Measured properties

- CuS2 (pyrite, Pa-3, Z = 4, synthesized under high pressure): conventional cell volume (measured) 194.1 Å³, or 16.18 Å³ per atom
- DyMn2Si2 (ThCr2Si2 type, I4/mmm, 10 atoms per cell, powder, X-ray diffraction): conventional cell volume (measured) 160.9 Å³, or 16.09 Å³ per atom
- MnGe (B20 (FeSi type), P213, Z = 4, X-ray powder diffraction): conventional cell volume (measured) 110.2 Å³, or 13.78 Å³ per atom
- C4H6O5N6 (P21, Z = 2, 173 K, diffraction): conventional cell volume (measured) 420.9 Å³, or 10.02 Å³ per atom
- C8H12N8O5 (P-1, 66 atoms per cell, 200 K, diffraction): conventional cell volume (measured) 589.7 Å³, or 8.94 Å³ per atom
- Cu3AsS4 (Pmn21, 16 atoms per cell, diffraction): conventional cell volume (measured) 294 Å³, or 18.37 Å³ per atom
- Mo3Sb7 (Im-3m, 40 atoms per cell, Guinier X-ray powder diffraction): conventional cell volume (measured) 876.1 Å³, or 21.90 Å³ per atom
- ZnH6Se2O8 (P21/c, Z = 2, diffraction): conventional cell volume (measured) 364.8 Å³, or 10.73 Å³ per atom